| composition | value [cal/mol], experimental |
|---|---|
| NaBr (Fm-3m): Enthalpy of mixing of the equimolar rock-salt solid solution NaBr0.5Cl0.5 (half of the Br replaced by Cl) from pure NaBr and NaCl, per mole of formula units; positive means heat is absorbed on mixing | 335 |
| Fe (Im-3m): Partial molar enthalpy of solution of dilute interstitial C in bcc iron, per mole of C relative to graphite, between about 682 and 727 °C (positive: dissolving carbon costs energy) | 26800 |
| CsCl (Pm-3m): Measured transition energy of CsCl from the CsCl type (Pm-3m) to the rocksalt type (Fm-3m), at the ambient-pressure transition near 470 degC, per mole of CsCl; positive means that rocksalt lies higher (heat absorbed on heating); uncertainty 28 cal/mol | 690 |
| WO3 (P21/c): Heat absorbed per mole of WO3 on heating through the 740 degC transition (orthorhombic to tetragonal P4/ncc, with a narrow P21/c range between them in some later work; phases as assigned by diffraction in other work) | 450 |
| Cs (Im-3m): Heat of ordering when the disordered bcc Cs-K solid solution with two thirds of the Cs replaced by K orders into the compound K2Cs on cooling; given as a positive magnitude, the ordered compound being lower in enthalpy (the abstract doesn't say whether the mole is of atoms or of formula units) | 280 |
| C (P63/mmc, along c): Activation energy Q for diffusion of dilute boron in graphite perpendicular to the layer planes, D = D0 exp(-Q/RT), 1700 to 2400 °C (a diffusion barrier, not a heat of solution) | 153000 |